Calculations on AlBiCa<sub>2</sub>O<sub>6</sub> (No. 14) with r²SCAN yield a theoretical energy band gap of 2.3 eV.
With PET-OMat-S (machine-learned potential), we obtain for Zn3Ge (P63/mmc) a formation energy from the elements of 0.1 eV per atom.
With r²SCAN, we obtain for Na2Pd4Ga3 (Cmce) a formation energy from the elements of -0.5 eV per atom.
With HSE06, we obtain for Ga on Si's site next to interstitial Co in diamond cubic Si (Fd-3m) a complex binding energy for Fermi level at the valence band maximum (positive if bound) of 0.59 eV, a complex binding energy for Fermi level in the middle of the gap (positive if bound) of 0.59 eV, a complex binding energy for Fermi level at the conduction band minimum (positive if bound) of 0.53 eV and a complex binding energy for neutral pair from neutral constituents (positive if bound) of 1.68 eV.
With r²SCAN, we obtain for ZnRuGe<sub>4</sub> (No. 140) a n(Ru 4d) per atom summed over filled states of 7.5, a DOS-weighted average of E − E<sub>F</sub> over occupied Ru 4d states of -3.44 eV, a n(Zn 3d) per atom summed over filled states of 10, a DOS-weighted average of E − E<sub>F</sub> over occupied Zn 3d states of -8.20 eV, a n(Ge 4s) per atom summed over filled states of 1.5 and a DOS-weighted average of E − E<sub>F</sub> over occupied Ge 4s states of -8.92 eV.
In experiments on undoped MoO3 (orthorhombic alpha-MoO3, Pnma), the band gap is 3.2 eV. With r²SCAN, we obtain for a N<sub>O</sub> center (next to 2 Mo) in molybdenum trioxide (No. 52) (1-in-24 replacement) a theoretical width of the largest electronic gap close to E<sub>F</sub> of 0.776 eV and a theoretical HOMO-LUMO energy gap ΔE<sub>HL</sub> of 0.776 eV.
With r²SCAN, we obtain for Ca2YRh4Sb3 (P-4m2) a Bader volume averaged over Ca sites of 14.6 Å³, a Bader volume averaged over Y sites of 15.4 Å³, a Bader volume averaged over Rh sites of 24.0 Å³ and a Bader volume averaged over Sb sites of 25.4 Å³.
Calculations on interstitial H in Ba3Te2O9 (P63/mmc) (in the growth that favours it most) with r2SCAN with HSE06 band edges yield a defect formation enthalpy with the Fermi energy at midgap of 0.32 eV.